- MnTi₃ in P4/mmm: DFT (r2SCAN) interband imaginary permittivity ε″ at 0.5 eV 78, interband imaginary permittivity ε″ at 0.75 eV 68, interband imaginary permittivity ε″ at 1 eV 38, interband imaginary permittivity ε″ at 1.25 eV 23, interband imaginary permittivity ε″ at 1.5 eV 20, interband imaginary permittivity ε″ at 2 eV 23
- Ge₂Pt₇Sn in I4/mmm: DFT (r2SCAN) platinum 5d occupation number per atom 9.0, normalized first moment of the occupied Pt 5d projected density of states about EF -3.58 eV, tin 5s occupation number per atom 1.4, normalized first moment of the occupied Sn 5s projected density of states about EF -8.55 eV, tin 5p occupation number per atom 2.5, normalized first moment of the occupied Sn 5p projected density of states about EF -5.19 eV
- Ba3PbTe4 in Pmmm: r2SCAN shifted to the HSE06 gap + SOC theoretical blueshift of the absorption onset from the bandgap 0.19 eV, direct absorption onset at α = 10 μm⁻¹ 1.90 eV
- a-Te₀.₃₉Ge₀.₃₃Se₀.₂₈: r2SCAN+rVV10 (remark: a learned potential made the glass; this method failed its lab check; its conductivities tend to be low) κAF at 100 K 0.128 W/m-K, κAF at 150 K 0.134 W/m-K, κAF at 200 K 0.136 W/m-K, κAF at 250 K 0.137 W/m-K, κAF at 400 K 0.139 W/m-K, κAF at 500 K 0.139 W/m-K
- BRu₂Si₂Sr₂ in C2/m: DFT (r2SCAN) elastic constant C11 165 GPa, elastic constant C12 42.4 GPa, elastic constant C13 23.0 GPa, elastic constant C22 176 GPa, elastic constant C23 37.3 GPa, elastic constant C33 91.5 GPa
- As₂CuO₇Sc in C2: DFT (r2SCAN) average volume of copper atoms by Bader partitioning 13.2 Å³, average volume of scandium atoms by Bader partitioning 8.3 Å³, average volume of arsenic atoms by Bader partitioning 7.6 Å³, average volume of oxygen atoms by Bader partitioning 14.6 Å³
- Si2Se in Cmcm: hybrid DFT (HSE06) theoretical electronic band gap of a single layer 0.71 eV
- Mo₆Nb₄TiZr in C2/m: DFT (PBEsol) lowest optical-branch frequency at the BZ center (negative for an imaginary mode) 129.3 1/cm
- Ca₃Mg₁₁ in Immm: DFT (r2SCAN) Ca-3d N(EF) per eV per Ca atom 0.82
- BiCdCl₆In in P3̄1c: r2SCAN+rVV10 mn* parallel to the (001) plane 1.1 m_e, electron effective mass me* along the c direction 1.1 m_e
- Cu₄Ni₂Sb₃Sn₃ in R32: hybrid DFT (HSE06) V/N 18.3 Å3/atom
- Im3̄m tungsten(110) on Fd3̄m magnesium aluminate (100), fit 2: r2SCAN+rVV10 shortest distance across the interface 2.04 angstrom
- Bi₂DyLi₃S₆ in C2/m: r2SCAN shifted to the HSE06 gap (remark: 4f levels left out) direct absorption onset at α = 1 μm⁻¹ 3.15 eV, theoretical blueshift of the absorption onset from the bandgap 0.54 eV, direct absorption onset at α = 10 μm⁻¹ 3.32 eV, linear absorption coefficient (direct transitions, 589 nm) 0.00 per μm, ideal PCE at 0.5 μm absorber thickness (direct transitions only) 2.9 %
- EuO₃Ti in Pm3̄m: HSE06+D3 B0 208 GPa; vs experimental value: bulk modulus 180.9 GPa (cubic perovskite, powder, 300 K, high-pressure x-ray diffraction)
- MoRh2Cu in I4/mmm: DFT (r2SCAN) V/N 13.6 Å3/atom
- GaSn2Bi in P4/mmm: r2SCAN+rVV10 average volume of gallium atoms by Bader partitioning 21.9 Å³, average volume of tin atoms by Bader partitioning 26.8 Å³, average volume of bismuth atoms by Bader partitioning 29.8 Å³
- F₆K₂NaTl in Fm3̄m: DFT (r2SCAN) (remark: has imaginary modes) most imaginary phonon frequency -91 1/cm, high-frequency edge of the phonon DOS 516 1/cm
- BaIrO₆Pd in P312, -1.6% biaxial strain in the (0001) plane: DFT (r2SCAN) magnetic moment 0.33 Bohr magnetons per atom
- La3Cu4Sn2Ge2 in Immm: DFT (r2SCAN) EFG tensor eigenvalue Vzz for Cu -2.08 ×10²¹ V/m², EFG asymmetry parameter η at the Cu site 0.49, absolute value of eQV_zz/h at the copper nucleus 11.1 MHz, highest zero-field quadrupole resonance frequency of the Cu nuclei 5.74 MHz, EFG tensor eigenvalue Vzz for Sn -10.7 ×10²¹ V/m², EFG asymmetry parameter η at the Sn site 0.90
- Ga₄O₇Sr in C2/c, electron carriers: HSE06 + SOC Seebeck coefficient at room temperature and a carrier concentration of 1e+18 cm⁻³ -368 μV/K, Seebeck coefficient at room temperature and a carrier concentration of 1e+19 cm⁻³ -181 μV/K, Seebeck coefficient at room temperature and a carrier concentration of 1e+20 cm⁻³ -53 μV/K
- O₂SScY in P2₁/m: DFT (r2SCAN) elastic constant C46 -12.1 GPa
- AgAlGa₂Sc₄ in R3̄m: DFT (r2SCAN) (remark: metallic, and in good metals electrons carry most of the heat) bulk modulus divided by modulus of rigidity 2.39, speed of longitudinal sound waves 5.19 km/s, transverse speed of sound 2.69 km/s, average sound velocity 3.01 km/s, Debye temperature θD 335 K, κL,min 0.82 W/m-K
- Cu₂HfTe₃ in C2/m, vacant tellurium site, site 4i at 0.42 0 0.64, in the growth that favours it most: r2SCAN with HSE06 band edges charge-state +2 formation energy (EF at the VB maximum) 2.27 eV, charge-state +1 formation energy (EF at the VB maximum) 2.66 eV, charge-state 0 formation energy (EF at the VB maximum) 2.83 eV, charge-state -1 formation energy (EF at the VB maximum) 3.80 eV
- C3H12BN in R3m: hybrid DFT (HSE06) theoretical electronic band gap 7.99 eV
- Si, complex formed by the hydrogen interstitial and substitutional phosphorus: hybrid DFT (HSE06) metastable (+/2+) CTL above the VBM 0.45 eV, metastable (+/2+) CTL below the CBM 0.69 eV
- As₃Mg₅N₂Sr₂ in I4/mmm: DFT (r2SCAN) lightness in the CIE L*a*b* color space 53, CIELAB a* -3, b* -13, metric chroma C*ab 14
- RaCm₂F₈ in C2/m: DFT (r2SCAN) theoretical electronic band gap 4.80 eV
- KAuS2 in P4/mbm: r2SCAN+rVV10 average K Bader charge 0.82 e, average Au Bader charge 0.35 e, average S Bader charge -0.59 e
- Sn₃Y₅ in I4/mcm: DFT (r2SCAN) average volume of yttrium atoms by Bader partitioning 20.0 Å³, average volume of tin atoms by Bader partitioning 42.1 Å³
- CoGdIn₅ in P4/mmm: DFT (r2SCAN) elastic constant C11 131 GPa, elastic constant C12 36.9 GPa, elastic constant C13 44.8 GPa, elastic constant C33 132 GPa, elastic constant C44 35.3 GPa, elastic constant C66 46.1 GPa
- half-Heusler LiCdAs in F-43m, at 300 K: DFT (r2SCAN) phonon thermal conductivity 7.6 W/m-K, lattice thermal conductivity κl in the absence of isotopic disorder 7.8 W/m-K, lattice thermal conductivity κL for 100 nm grains 2.8 W/m-K, thermal diffusivity of the lattice 4.0 mm²/s, constant-volume volumetric heat capacity ρc_v 1.88 MJ/(m³ K), heat-capacity-weighted anharmonic phonon linewidth as a percentage of frequency 3.0
- Ti7InN2 in Fm-3m: rMS-RPBEl E_f -0.78 eV per atom